Computed values

* NiCrO4 (space group Cmcm): r²SCAN+U volume at 300 K 11.69 Å³/atom, density at 300 K 4.14 g/cm³, static bulk modulus 79 GPa, bulk modulus at 0 K 77 GPa; vs experiment: volume 11.51 Å³/atom (diffraction)